At the r2SCAN level, Fr3(B12H12)At (space group R-3m, rhombohedral) shows a r2SCAN band gap without spin-orbit coupling of 4.29 eV. According to r2SCAN, BaLaAuTe2Se (space group Cmcm, orthorhombic) has a r2SCAN band gap without spin-orbit coupling of 1.21 eV. According to r2SCAN, Ca2TeAt2 (space group P-3m1, trigonal) has a r2SCAN band gap without spin-orbit coupling of 2.75 eV. According to r2SCAN, Li2SrPH (space group Cmcm, orthorhombic) has a r2SCAN band gap without spin-orbit coupling of 1.83 eV. At the r2SCAN level, C4H14Cl2N2O (space group C2/c, monoclinic) shows a r2SCAN band gap without spin-orbit coupling of 5.95 eV. At the r2SCAN level, KSrBiHfO6 (space group F-43m) shows a r2SCAN band gap without spin-orbit coupling of 2.15 eV. At the r2SCAN level, C8H16CuIN2 (space group C2221) shows a r2SCAN band gap without spin-orbit coupling of 3.09 eV. At the r2SCAN level, CsMgZn3P3 (space group Pmm2) shows a r2SCAN band gap without spin-orbit coupling of 0.84 eV. According to r2SCAN, Cs3La2YTe6 (space group C2/m, monoclinic) has a r2SCAN band gap without spin-orbit coupling of 1.84 eV. According to r2SCAN, HfTe2S6 (space group C2/m, monoclinic) has a r2SCAN band gap without spin-orbit coupling of 1.12 eV. According to r2SCAN, Rb2CuAuBr2Cl4 (space group I4/mmm, tetragonal) has a r2SCAN band gap without spin-orbit coupling of 0.15 eV. At the r2SCAN level, Lu3AlO6 (space group Cmc21, orthorhombic) shows a r2SCAN band gap without spin-orbit coupling of 4.67 eV. According to r2SCAN, TlPbInBr6 (space group P-31c, trigonal) has a r2SCAN band gap without spin-orbit coupling of 2.60 eV. At the r2SCAN level, Rb2KInF6 (space group Fm-3m, cubic) shows a r2SCAN band gap without spin-orbit coupling of 6.27 eV. According to r2SCAN, CaAg2SnS4 (space group I222, orthorhombic) has a r2SCAN band gap without spin-orbit coupling of 0.69 eV. According to r2SCAN, Sr3Ce2HfP6 (space group C2/m, monoclinic) has a r2SCAN band gap without spin-orbit coupling of 0.67 eV. At the r2SCAN level, C19H16N2OS (space group P1, triclinic) shows a r2SCAN band gap without spin-orbit coupling of 2.01 eV. According to r2SCAN, C12H13NO3RuSi (space group P-1, triclinic) has a r2SCAN band gap without spin-orbit coupling of 2.73 eV. At the r2SCAN level, K2MgZr2Se6 (space group C2/m, monoclinic) shows a r2SCAN band gap without spin-orbit coupling of 1.44 eV. According to r2SCAN, Ba4Y3F17 (space group P1, triclinic) has a r2SCAN band gap without spin-orbit coupling of 7.55 eV. At the r2SCAN level, C19H14Cl2O2 (space group P-1, triclinic) shows a r2SCAN band gap without spin-orbit coupling of 3.66 eV. At the r2SCAN level, CsSnBrF2 (space group Cm, monoclinic) shows a r2SCAN band gap without spin-orbit coupling of 3.79 eV. According to r2SCAN, Cs2MgI2Br2 (space group I4/mmm, tetragonal) has a r2SCAN band gap without spin-orbit coupling of 3.67 eV. At the r2SCAN level, LaScS3 (space group Pnma, orthorhombic) shows a r2SCAN band gap without spin-orbit coupling of 2.06 eV. At the r2SCAN level, SrAl2(SeO3)4 (space group P-1) shows a r2SCAN band gap without spin-orbit coupling of 4.65 eV. According to r2SCAN, ordered CsSr0.5Ca0.5Cl3 (space group Fm-3m, cubic) has a r2SCAN band gap without spin-orbit coupling of 6.03 eV. At the r2SCAN level, Al2Si4O10(O2) (space group P-1) shows a r2SCAN band gap without spin-orbit coupling of 3.89 eV. At the r2SCAN level, NaV(NH3)O3 (space group P63, hexagonal) shows a r2SCAN band gap without spin-orbit coupling of 4.10 eV. According to r2SCAN, monoclinic thallium gallium selenide has a r2SCAN band gap without spin-orbit coupling of 1.57 eV. In experiments on TlGaSe2 (C2/c), the band gap is 1.93 eV. At the r2SCAN level, NbON (space group C2/m) shows a r2SCAN band gap without spin-orbit coupling of 1.99 eV. Experimentally, NbON (P21/c) has a band gap of 2.1 eV (film). According to r2SCAN, wurtzite-stannite CZSiS has a r2SCAN band gap without spin-orbit coupling of 1.79 eV. Measurements on it find a band gap of 3.04 eV (orthorhombic, wurtzite-derived). At the r2SCAN level, CaSnS3 (space group R-3) shows a r2SCAN band gap without spin-orbit coupling of 2.18 eV. As measured, CaSnS3 (orthorhombic, Pnma) has a band gap of 1.72 eV (film).